Compound & Symmetry & Case & Functional & Remark & Net moment [μB per atom] & observed \\
\hline
Au5Tl & P6/mmm & - & DFT (r2SCAN) & - & 0.00 & - \\
Hg$_7$Cd$_{24}$PtTe$_{32}$ & Cmm2 & - & r2SCAN+rVV10 & - & 0.00 & - \\
CeRhAs & Pnma & - & r2SCAN+rVV10 & in its own antiferromagnetic order & 0.00 & - \\
zinc chromite & Fd$\bar{3}$m & - & r2SCAN+U & - & 0.00 & - \\
NaLi2CrO4 & I-42m & (100) surface, 5.0 Å film & DFT (r2SCAN) & - & 0.12 & - \\
ThGeO & I41/amd & - & DFT (r2SCAN) & - & 0.00 & - \\
L12 Fe3Pt & Pm-3m & - & SCAN & - & 2.33 & saturation moment per atom 2.15 μB \\
Cu$_2$MgO$_4$ & I4$_1$/a & - & DFT (r2SCAN) & - & 0.00 & - \\